{"compound": "CrP4O11", "space_group": "P2_1/c", "method": "r²SCAN+U", "field gradient Vzz (Cr) [×10²¹ V/m²]": -4.99, "field gradient's asymmetry (Cr)": 0.01, "quadrupole coupling size (Cr) [MHz]": 18.1, "highest NQR line (Cr) [MHz]": 9.04}
{"compound": "scheelite-type BaWO4", "space_group": "I41/a", "method": "r²SCAN+rVV10", "bulk modulus [GPa]": 68, "measured": "bulk modulus = 57 GPa (scheelite, powder x-ray diffraction under pressure)"}
{"compound": "(001)-oriented SrZn2AlGe surface", "space_group": "Imm2", "system": "outermost layer Sr, subsurface Ge", "method": "r2SCAN meta-GGA", "work function [eV]": 2.25}
{"compound": "GeSiS3", "space_group": "P21/c", "system": "P on Si's site", "method": "r²SCAN+rVV10 with HSE06 band edges", "zero phonon line (electron capture at charge 0) [eV]": 1.65, "relaxation energy (electron capture at charge 0) [eV]": 1.06, "mean phonon energy (electron capture at charge 0) [meV]": 28, "lower bound on the Huang Rhys factor (electron capture at charge 0)": 37.1, "classical barrier to nonradiative capture (electron capture at charge 0) [eV]": 0.08, "emission peak if radiative (electron capture at charge 0) [eV]": 0.60}